Computed values

Formula & Symmetry & Case & expt. & Functional & Remark & Result \\
\hline
Ag$_8$Zn$_3$Al$_2$ & C2/m & - & - & r2SCAN & - & reflectance at a wavelength of 450 nm 67 %; reflectance at a wavelength of 550 nm 68 %; reflectance at a wavelength of 633 nm 71 %; reflectance at a wavelength of 650 nm 72 % \\
Cu$_7$Sn$_3$ & C2/m & uniaxial strain ε = +1.5% along [001] & - & PBEsol & doubtful: the k-mesh, or the interpolation on it, may be too coarse & strain energy 0.362 meV/atom; uniaxial stress (tension positive) 0.238 GPa \\
SrCa$_2$SnTe$_4$ & P2/m & - & - & r²SCAN+rVV10 & - & second-order elastic constant C$_{44}$ 35.4 GPa; second-order elastic constant C$_{55}$ 35.1 GPa; second-order elastic constant C$_{66}$ 25.1 GPa; second-order elastic constant C$_{15}$ -12.7 GPa; second-order elastic constant C$_{25}$ 12.6 GPa; second-order elastic constant C$_{35}$ 0.4 GPa \\
Sr$_3$Mg$_2$Sn$_4$ & C2/m & - & - & r2SCAN & - & bulk modulus 38 GPa \\
melt-quenched amorphous InGePSe (atomic ratio In:Ge:P:Se = 8:20:12:60) & - & - & - & r²SCAN with HSE06's shift & a learned potential made the glass; this method failed a lab check: Tauc gap, between like materials & calculated Tauc gap 1.555 eV \\
VRuCoAg & Pmmm & - & - & PBEsol & doubtful & volume 13.1 A^3/atom \\
Sb$_4$SeS$_2$ & R$\bar{3}$m & - & - & r²SCAN+D4 & - & ΔE$_f$ -0.15 eV/atom \\
La3NiPd & C2/m & (20-1) surface, ending in La over La, La and Ni & - & r2SCAN & - & work function 2.73 eV \\
La4MnSi3O13 & P63 & - & - & r²SCAN+U & - & hole effective mass m$_h$* in the (001) plane 34 m0; m$_h$* along c 17 m0 \\
Cu$_2$GeSe$_3$ & Cmc2$_1$ & - & Cu2GeSe3 (Cc): formation enthalpy = -173.9 kJ/mol, or -0.3004 eV/atom (powder, 298 K, EMF with a solid Cu+ electrolyte) & SevenNet-l3i5 (machine-learned potential) & - & ΔE$_f$ -0.24 eV/atom \\
Cu$_3$ZnCo$_4$O$_{12}$ & Im$\bar{3}$ & - & - & r²SCAN+U & - & Fermi-level density of states 0.33 per eV per atom \\
Ag3Cu7 & P4/mmm & - & - & HSE06 & doubtful: it includes the strain energy of another functional's geometry & ΔE$_f$ 0.05 eV/atom \\
Ag$_3$Zn$_2$F$_8$ & C2/m & - & - & r2SCAN & - & Zn–F nearest-neighbor distance 2.01 Å; Ag–F nearest-neighbor distance 2.18 Å \\
Au$_2$Am(SO$_4$)$_4$ & C2/m & - & - & r2SCAN & - & net magnetic moment μ 0.30 μ_B/atom \\
Fr4O5Te & I4 & - & - & r²SCAN+rVV10 & - & E_above_hull 0.0 meV/atom; mass density 7.45 g/cm^3; SOC-corrected formation energy -1.544 eV/atom \\
YPt2Cu3 & Imm2 & - & - & r2SCAN & - & bare Drude plasma energy 3.70 eV; smallest principal Drude plasma energy ħω_p 3.06 eV; plasmonic quality factor −ε$_1$/ε$_2$ at 633 nm 0.11; percentage of solar radiation absorbed by an opaque slab 40 %; luminous transmittance of a 10 nm thick film 22 %; width of the hyperbolic frequency range 0.00 eV \\